First-principles data

When MoWTaNb (Im-3m) is measured, the Young's modulus is 220 GPa. With GGA-PBEsol, we obtain for MoWTaNb (space group Cmm2) a density of states within about 0.2 eV of the Fermi level of 0.668 states/eV per atom, a mean Fermi velocity of 6.009 10⁵ m/s, a shear modulus (Hill average) of 87.61 GPa, a Young's modulus (Hill average) of 235.0 GPa, a Drude plasma energy (mean over directions) of 7.468 eV and a resistivity times mean free path, ρλ (mean over directions) of 7.236 10⁻¹⁶ Ω m².
Calculations on CuTiSc (space group P4/nmm) with HSE yield a density of states within about 0.2 eV of the Fermi level of 0.878 states/eV per atom.
With r²SCAN+SOC, we obtain for CrTa3 (space group P4/mmm) (biaxially strained by -1% in the (100) plane) a density of states within about 0.2 eV of the Fermi level of 1.193 states/eV per atom, a mean Fermi velocity of 4.245 10⁵ m/s, an energy relative to the unstrained cell of 2.059 meV/atom and a mean in-plane stress, positive in tension of -2.211 GPa.
With vdW-DF3-opt1, we obtain for TiZrSn2As2 (space group P4mm) (on the lattice of TiZrSn2Sb2) a density of states within about 0.2 eV of the Fermi level of 0.563 states/eV per atom.
Calculations on GaNi5P (space group P4/mmm) (biaxially strained by -0.8% in the (100) plane) with GGA-PBEsol yield a density of states within about 0.2 eV of the Fermi level of 0.178 states/eV per atom, an energy relative to the unstrained cell of 1.465 meV/atom and a mean in-plane stress, positive in tension of -2.679 GPa.
Calculations on SnCuCo2 (space group Fm-3m) with PBEsol+SOC yield a density of states within about 0.2 eV of the Fermi level of 0.869 states/eV per atom and a mean Fermi velocity of 2.442 10⁵ m/s.
Calculations on NbYN2 (space group P6_3/mmc) with DFT-LDA yield a density of states within about 0.2 eV of the Fermi level of 0.015 states/eV per atom.
With r²SCAN, we obtain for L12 Ni3Ge (remark: doubtful: the average over energy may be far from the value at the Fermi level itself, and can even change the other way) a density of states within about 0.2 eV of the Fermi level of 0.582 states/eV per atom.
With GGA-PBEsol, we obtain for MgNi2Ga (space group P4/mmm) a density of states within about 0.2 eV of the Fermi level of 0.585 states/eV per atom, a mean Fermi velocity of 4.463 10⁵ m/s, a shear modulus (Hill average) of 47.88 GPa, a Young's modulus (Hill average) of 128.5 GPa, an elastic constant C11 of 217.3 GPa and an elastic constant C12 of 62.44 GPa.
Calculations on Pd3Pt (space group Cmmm) with GGA-PBEsol yield a density of states within about 0.2 eV of the Fermi level of 1.990 states/eV per atom, a mean Fermi velocity of 2.737 10⁵ m/s, a Drude plasma energy (mean over directions) of 7.142 eV and a resistivity times mean free path, ρλ (mean over directions) of 4.453 10⁻¹⁶ Ω m².
With WC, we obtain for RhCoP (space group F-43m) a density of states within about 0.2 eV of the Fermi level of 0.432 states/eV per atom and a mean Fermi velocity of 6.184 10⁵ m/s.
Calculations on Ni4Hf3 (space group I4/mmm) with HSE yield a density of states within about 0.2 eV of the Fermi level of 0.626 states/eV per atom.
Measurements on AlFe2B2 (Cmmm) find an ordered moment of 1.22 μB (for Fe, 5 K, SQUID saturation magnetization per Fe atom). Calculations on AlFe2B2 MAB phase with rMS-RPBEl yield a density of states within about 0.2 eV of the Fermi level of 0.220 states/eV per atom, a spin polarisation near the Fermi level of 17.97 % and a largest spin moment on one atom of 1.495 μB.
With GGA-PBEsol, we obtain for the (11-20) surface of Ba2Pt6AlP (space group R-3m) (13.1 Å film) a density of states within about 0.2 eV of the Fermi level of 0.437 states/eV per atom.
Calculations on TiZrHf2N4 (space group C2/m) (ε = +2% along [100], all other strain components zero) with GGA-PBEsol yield a density of states within about 0.2 eV of the Fermi level of 0.362 states/eV per atom, an energy relative to the unstrained cell of 5.740 meV/atom and a uniaxial stress, positive in tension of 8.889 GPa.
Calculations on A15 RhNb3 with MS2 yield a density of states within about 0.2 eV of the Fermi level of 0.714 states/eV per atom.